Band gap: theory against experiment

### RbF (Fm-3m)
| source | value | notes |
|---|---|---|
| GW (G0W0@PBE) | 9.26 eV | calculated |
| LDA | 5.66 eV | calculated |
| PBE | 6.09 eV | calculated |
| PBEsol | 5.92 eV | calculated |
| HSE06 | 8.06 eV | calculated |
| measured | 10.3 eV | NaCl structure |
| measured | 9.5 eV | optical gap, lowest absorption peak |

### CePtSi (I41md)
| source | value | notes |
|---|---|---|
| OFR2 | 0.00 eV | calculated |
| PBEsol | 0.00 eV | calculated |
| r²SCAN | 0.00 eV | calculated |
| PBE | 0.00 eV | calculated |
| HSE06 | 0.00 eV | calculated |
| measured | 0 eV | a metal, no gap |

### Nb2O5 (P2/m)
| source | value | notes |
|---|---|---|
| r²SCAN | 2.07 eV | calculated |
| GW (G0W0@PBE) | 2.73 eV | calculated |
| LDA | 1.59 eV | calculated |
| WC | 1.66 eV | calculated |
| PBE | 1.69 eV | calculated |
| measured | 3.1 eV | monoclinic, powder, diffuse reflectance spectroscopy |

### LaAuSb2 (P4/nmm)
| source | value | notes |
|---|---|---|
| AM05 | 0.00 eV | calculated |
| LDA | 0.00 eV | calculated |
| HSE06 | 0.00 eV | calculated |
| PBE | 0.00 eV | calculated |
| r²SCAN | 0.00 eV | calculated |
| measured | 0 eV | a metal, no gap |

### naquite (FeSi)
| source | value | notes |
|---|---|---|
| HSE06 | 1.47 eV | calculated |
| PBEsol | 0.13 eV | calculated |
| GW (G0W0@PBE) | 0.28 eV | calculated |
| GW (G0W0@PBEsol) | 0.26 eV | calculated |
| mBJ | 0.37 eV | calculated |
| measured | 0.05 eV | B20 (ε) |
| measured | 0.06 eV | B20, approximate value |
| measured | 0.07 eV | cubic B20, single crystal, infrared reflectivity |
| measured | 0.04 eV | approximate value, correlation-induced gap |

### Tl4SnS4 (P21/c)
| source | value | notes |
|---|---|---|
| HSE06 | 2.14 eV | calculated |
| r2SCAN+rVV10 | 1.80 eV | calculated |
| measured | 1.31 eV | - |
| measured | 2.0 eV | - |

### perovskite YRuO3
| source | value | notes |
|---|---|---|
| r2SCANh | 1.38 eV | calculated |
| AM05 | 0.00 eV | calculated |
| HSE06 | 1.77 eV | calculated |
| PBEsol | 0.00 eV | calculated |
| r²SCAN | 0.31 eV | calculated |
| measured | 0.07 eV | temperature dependence of resistivity |

### CsCl-type CsBr (Pm-3m)
| source | value | notes |
|---|---|---|
| PBEsol | 4.44 eV | calculated |
| GW (G0W0@r2SCAN) | 6.96 eV | calculated |
| PBE | 4.26 eV | calculated |
| GW (G0W0@HSE06) | 7.12 eV | calculated |
| r²SCAN | 5.17 eV | calculated |
| measured | 7.3 eV | CsCl type, mostly low-temperature values |
| measured | 7.18 eV | - |

### UPd2In (Fm-3m)
| source | value | notes |
|---|---|---|
| r²SCAN | 0.00 eV | calculated |
| measured | 0 eV | MnCu2Al type, a metal, no gap |

### B2 TiNi (Pm-3m)
| source | value | notes |
|---|---|---|
| PBE | 0.00 eV | calculated |
| LDA | 0.00 eV | calculated |
| r²SCAN | 0.00 eV | calculated |
| HSE06 | 0.00 eV | calculated |
| rSCAN | 0.00 eV | calculated |
| measured | 0 eV | austenite, metallic, no gap |

### wurtzite CdSe (P63mc)
| source | value | notes |
|---|---|---|
| LDA | 0.42 eV | calculated |
| PBEsol | 0.53 eV | calculated |
| PBE | 0.54 eV | calculated |
| mBJ | 1.97 eV | calculated |
| GW (G0W0@r2SCAN) | 1.82 eV | calculated |
| measured | 1.74 eV | hexagonal |
| measured | 1.8 eV | 295 K |

### orthorhombic MnP
| source | value | notes |
|---|---|---|
| r2SCAN+rVV10 | 0.00 eV | calculated |
| MS2 | 0.00 eV | calculated |
| rVV10 | 0.00 eV | calculated |
| r²SCAN | 0.00 eV | calculated |
| PBE | 0.00 eV | calculated |
| measured | 0 eV | a metal, no gap |

### SnI2 (C2/m)
| source | value | notes |
|---|---|---|
| LDA | 1.19 eV | calculated |
| HSE03 | 2.01 eV | calculated |
| r²SCAN | 1.85 eV | calculated |
| HSE06 | 2.17 eV | calculated |
| optB86b-vdW | 1.45 eV | calculated |
| measured | 2.4 eV | - |

### double perovskite Sr2MgMoO6 (I4/m)
| source | value | notes |
|---|---|---|
| GW (G0W0@r2SCAN) | 4.03 eV | calculated |
| PBE | 2.22 eV | calculated |
| PBEsol | 2.24 eV | calculated |
| HSE06 | 3.56 eV | calculated |
| LDA | 2.10 eV | calculated |
| measured | 2.7 eV | powder, diffuse reflectance |

### HgCl (I4/mmm)
| source | value | notes |
|---|---|---|
| r²SCAN | 2.93 eV | calculated |
| PBE | 2.87 eV | calculated |
| LDA | 2.11 eV | calculated |
| GW (G0W0@HSE06) | 4.75 eV | calculated |
| GW (G0W0@PBE) | 3.75 eV | calculated |
| measured | 3.5 eV | - |

### SrSiN2 (P21/c)
| source | value | notes |
|---|---|---|
| PBE | 3.05 eV | calculated |
| PBEsol | 2.95 eV | calculated |
| PBE0 | 4.80 eV | calculated |
| r²SCAN | 3.40 eV | calculated |
| HSE06 | 4.08 eV | calculated |
| measured | 4.2 eV | optical gap, roughly, at an unstated temperature |